Task: estimate the PET-MAD-S 1.6 (machine-learned potential) result for Mg₂PbSnS₄ (space group P2/m).
Answer: lowest zone-centre optic mode frequency (negative when imaginary) 32.38 cm^-1

Task: estimate the r2SCAN meta-GGA result for lonsdaleite Si.
Answer: lowest zone-centre optic mode frequency (negative when imaginary) 109.0 cm^-1

Task: estimate the r2SCAN meta-GGA result for CaAgMgSi₂ (space group I4̄m2) (cell parameters taken from CaAgZnSi₂).
Answer: lowest zone-centre optic mode frequency (negative when imaginary) 122.1 cm^-1

Task: estimate the PET-OMAD-S (machine-learned potential) result for ordered BeSn₀.₅Ge₀.₅P₂ (space group I4̄).
Answer: lowest zone-centre optic mode frequency (negative when imaginary) 110.1 cm^-1

Task: estimate the GGA-PBEsol result for ordered Cd₀.₅Hg₀.₅Se₀.₂₅Te₀.₇₅ (space group P3m1).
Answer: lowest zone-centre optic mode frequency (negative when imaginary) 19.98 cm^-1 and κ_ph(300 K) perpendicular to the c axis 1.386 W m-1 K-1

Task: estimate the r2SCAN meta-GGA result for Pt2Si (space group I4/mmm) (-2% uniaxial strain along [001]).
Answer: lowest zone-centre optic mode frequency (negative when imaginary) 148.6 cm^-1, phonon-induced electrical resistivity parallel to the basal plane at 300 K 4.911 micro-ohm cm, c-axis electron-phonon resistivity at 300 K 3.879 micro-ohm cm, electron-phonon coupling parameter 0.296 and electron mean free path λ (300 K) 35.75 nm
As measured, Pt2Si (I4/mmm) has a resistivity of 35.2 μΩ cm (film, 295 K, four-point probe).

Task: estimate the MACE-MPA-0 (machine-learned potential) result for YbNi₄Zn (space group F4̄3m) (cell parameters taken from YbNi₄Au).
Answer: lowest zone-centre optic mode frequency (negative when imaginary) 99.07 cm^-1

Task: estimate the rigid-ion Morse (force field) result for MgTiO₃ (space group C2/m) (remark: doubtful: it relaxed to a cell whose proportions differ from the given one's by over 8%).
Answer: lowest zone-centre optic mode frequency (negative when imaginary) 122.1 cm^-1